Computed values

compound & symmetry & system & experimental value & functional & result \\
\hline
CoIrPd & Pmmn, orthorhombic & - & - & DFT-r2SCAN & ε$_1$ at 633 nm -18; imaginary part of the dielectric function at 633 nm 34 \\
Mg$_2$IrAl$_3$ & P6$_3$/mmc, hexagonal & - & - & DFT-r2SCAN & plasma frequency ω$_p$ 4.55 eV; rms Fermi velocity ⟨v_F²⟩^(1/2) 5.69 ×10⁵ m/s; λ × ρ$_0$ 14.8 ×10⁻¹⁶ Ω m²; smallest principal plasma frequency 4.11 eV; maximum plasma frequency 5.33 eV; product of resistivity and electron mean free path along the most favourable axis 11.2 ×10⁻¹⁶ Ω m² \\
Ca$_3$Ni$_6$RuB$_2$ & R$\bar{3}$m, rhombohedral & - & - & DFT-r2SCAN & cell volume per atom 13.5 Å³/atom \\
CaTi4O9 & P4/n & - & - & DFT-HSE06 & high-frequency relative permittivity 3.85; refractive index n 1.96; birefringence Δn 0.065; sub-bandgap reflectance 0.105; electronic polarisability 19.8 Å³ per formula unit \\
SrBi$_2$O$_6$ & P$\bar{3}$1m, trigonal & at p = 2.5 GPa & SrBi2O6 (P-31m) at ambient pressure: volume = 15.77 Å³/atom (diffraction) & MS-PBEl & cell volume per atom 16.2 Å³/atom \\
geikielite (MgTiO$_3$) & - & - & refractive index = 2.19 (geikielite (hexagonal), mean index) & HSE06+BSE & ground-state direct-exciton binding energy 0.934 eV; lowest bright exciton energy 4.410 eV; n(589 nm) with excitonic effects 2.227 \\
BaCaTe4 & P4/nbm & at 300 K & - & r2SCAN+rVV10 & frequency ω at which the normalized cumulative κ$_L$ of 100 nm grains reaches 50% 41 1/cm; frequency ω at which the normalized cumulative κ$_L$ of 100 nm grains reaches 90% 81 1/cm \\
gamma′-GaSe & R$\bar{3}$m, rhombohedral & - & - & r2SCAN + spin-orbit coupling & undoped electrical conductivity over relaxation time at 900 K 0.0017 ×10¹⁸ per Ω m s \\
LaY$_2$PdPt$_2$Sn$_3$ & Amm2, orthorhombic & - & - & DFT-r2SCAN & second-order elastic constant C$_{44}$ 52.5 GPa; second-order elastic constant C$_{55}$ 62.8 GPa; second-order elastic constant C$_{66}$ 49.3 GPa \\
NaGdCr$_2$O$_8$ & I$\bar{4}$m2, tetragonal & - & - & DFT-r2SCAN & unsigned quadrupole coupling constant (QCC) of Gd 83.5 MHz; highest-frequency Gd NQR line 41.8 MHz \\
TiPtZn & Cmcm, orthorhombic & - & - & DFT-r2SCAN & second-order elastic constant C$_{11}$ 295 GPa; second-order elastic constant C$_{12}$ 131 GPa; second-order elastic constant C$_{13}$ 122 GPa; second-order elastic constant C$_{22}$ 210 GPa; second-order elastic constant C$_{23}$ 145 GPa; second-order elastic constant C$_{33}$ 261 GPa \\
Ca$_3$Al$_2$O$_6$ & I4/mmm, tetragonal & electrons as charge carriers & - & r2SCAN + spin-orbit coupling & peak thermoelectric power factor per relaxation time at room temperature 8.9 ×10¹⁰ W/(m K² s); peak thermoelectric power factor per relaxation time at 600 K 21 ×10¹⁰ W/(m K² s); peak thermoelectric power factor per relaxation time at 900 K 32 ×10¹⁰ W/(m K² s) \\